zircon-type ZrSiO4
functional: r2SCAN+D3
aggregate shear modulus: 108 GPa
orientation-averaged Young's modulus: 280 GPa
Poisson coefficient ν in the isotropic approximation: 0.298
elastic tensor component C11: 428 GPa
elastic tensor component C12: 67.9 GPa
elastic tensor component C13: 156 GPa
lab value: shear modulus = 109 GPa (zircon, single crystal, 298 K, isotropic average, nonmetamict), Young's modulus = 207 GPa (zircon, ceramic, sintered, 5-15% porosity), Poisson's ratio = 0.25 (zircon, 298 K), C11 = 431.4 GPa (zircon, 293 K, resonant ultrasound spectroscopy), C12 = 70.3 GPa (ultrasonic pulse superposition and phase comparison), C13 = 149 GPa (zircon)